Calculations on rhombohedral Ni₃Ga₂Te₂ in R3̄m with r2SCAN yield a Ni-site Vzz of -4.05 ×10²¹ V/m², a Ni quadrupolar asymmetry parameter ηQ of 0.75, an abs(CQ) for Ni of 15.9 MHz and a highest ν_NQR(Ni) of 8.64 MHz.
With r2SCAN+rVV10, we obtain for triclinic C₁₆H₈Cl₂N₂O₂S₂ in P1̄ a Cl-site Vzz of 35.2 ×10²¹ V/m², a Cl quadrupolar asymmetry parameter ηQ of 0.12, an abs(CQ) for Cl of 69.5 MHz and a highest ν_NQR(Cl) of 34.8 MHz.
Measurements on SrSnO3 (Pnma) find a field gradient asymmetry of 0.73 (for Sr, by nuclear magnetic resonance) and a quadrupole coupling of 31.6 MHz (for Sr, for ⁸⁷Sr, by nuclear magnetic resonance). With r2SCAN, we obtain for orthorhombic SrSnO3 in Pnma a Sr-site Vzz of -4.73 ×10²¹ V/m², a Sr quadrupolar asymmetry parameter ηQ of 0.67, an abs(CQ) for Sr of 34.9 MHz, a highest ν_NQR(Sr) of 5.60 MHz, a Sn-site Vzz of 0.74 ×10²¹ V/m² and a Sn quadrupolar asymmetry parameter ηQ of 0.07.
With r2SCAN, we obtain for tetragonal CeNiGa₆ in P4/mmm a Ni-site Vzz of -0.96 ×10²¹ V/m², a Ni quadrupolar asymmetry parameter ηQ of 0.00, an abs(CQ) for Ni of 3.76 MHz and a highest ν_NQR(Ni) of 1.88 MHz.
Calculations on triclinic C₁₅H₁₅N₃O₂S in P1̄ with r2SCAN+rVV10 yield a S-site Vzz of 21.6 ×10²¹ V/m², a S quadrupolar asymmetry parameter ηQ of 0.51, an abs(CQ) for S of 36.3 MHz and a highest ν_NQR(S) of 18.9 MHz.
Calculations on monoclinic CsPrP₄O₁₂ in P2₁ with r2SCAN yield a Cs-site Vzz of -5.30 ×10²¹ V/m², a Cs quadrupolar asymmetry parameter ηQ of 0.83, an abs(CQ) for Cs of 0.440 MHz and a highest ν_NQR(Cs) of 0.087 MHz.
Calculations on orthorhombic BeSeO₄·4H₂O in Cmce with r2SCAN+rVV10 yield a Be-site Vzz of 0.068 ×10²¹ V/m², a Be quadrupolar asymmetry parameter ηQ of 0.73, an abs(CQ) for Be of 0.087 MHz, a highest ν_NQR(Be) of 0.047 MHz, a Se-site Vzz of -1.03 ×10²¹ V/m² and a Se quadrupolar asymmetry parameter ηQ of 0.64.
Calculations on AgVO3 in R-3 with r2SCAN yield an O-site Vzz of 2.50 ×10²¹ V/m², an O quadrupolar asymmetry parameter ηQ of 0.73, an abs(CQ) for O of 1.55 MHz and a highest ν_NQR(O) of 0.428 MHz.
Calculations on LaEuPd2 in Amm2 with r2SCAN yield a La-site Vzz of 2.18 ×10²¹ V/m², a La quadrupolar asymmetry parameter ηQ of 0.58, an abs(CQ) for La of 10.9 MHz, a highest ν_NQR(La) of 2.25 MHz, a Eu-site Vzz of -0.62 ×10²¹ V/m² and a Eu quadrupolar asymmetry parameter ηQ of 0.29.
With r2SCAN, we obtain for orthorhombic AgTaP₂O₆(P₂O₇) in P2₁2₁2₁ an Ag-site Vzz of -3.87 ×10²¹ V/m², an Ag quadrupolar asymmetry parameter ηQ of 0.52, a Ta-site Vzz of -5.28 ×10²¹ V/m², a Ta quadrupolar asymmetry parameter ηQ of 0.37, an abs(CQ) for Ta of 405 MHz and a highest ν_NQR(Ta) of 85.5 MHz.
With r2SCAN, we obtain for hexagonal Sc₂PdAl₃ in P6₃/mmc a Sc-site Vzz of -0.41 ×10²¹ V/m², a Sc quadrupolar asymmetry parameter ηQ of 0.00, an abs(CQ) for Sc of 2.20 MHz, a highest ν_NQR(Sc) of 0.472 MHz, a Pd-site Vzz of 1.91 ×10²¹ V/m² and a Pd quadrupolar asymmetry parameter ηQ of 0.00.
Calculations on monoclinic Ca₈PdPt₂ in Cm with r2SCAN yield a Pd-site Vzz of -4.26 ×10²¹ V/m², a Pd quadrupolar asymmetry parameter ηQ of 0.97, an abs(CQ) for Pd of 68.0 MHz and a highest ν_NQR(Pd) of 18.1 MHz.